DFT results

Crystal	Space group	Case	Theory	Remark	Computed band gap [eV]	experiment
Ho2CuS	Cmcm, #63	-	HSE06	4f levels left out	0.00	-
TiNb2Mo3	Cmm2, #35	(100) biaxial strain, ε = +1.2%	r²SCAN	-	0.00	-
CaPdPtGe2	I-4m2, #119	-	optB86b-vdW	-	0.00	-
Fe2MnSi	Fm-3m, #225	-	r²SCAN	-	0.00	-
ScAgCuZn	F-43m	-	LDA	-	0.00	-
RhCo2Ir2Al5	P4/mmm	-	HSE06	-	0.00	-
Sr2ZnSi2O7	P-421m	-	HSE06	-	5.81	-
Bi5O7I	C2/m, #12	-	HSE06	-	3.79	Bi5O7I (orthorhombic, Ibca): band gap = 2.59 eV (powder, UV-Vis diffuse reflectance)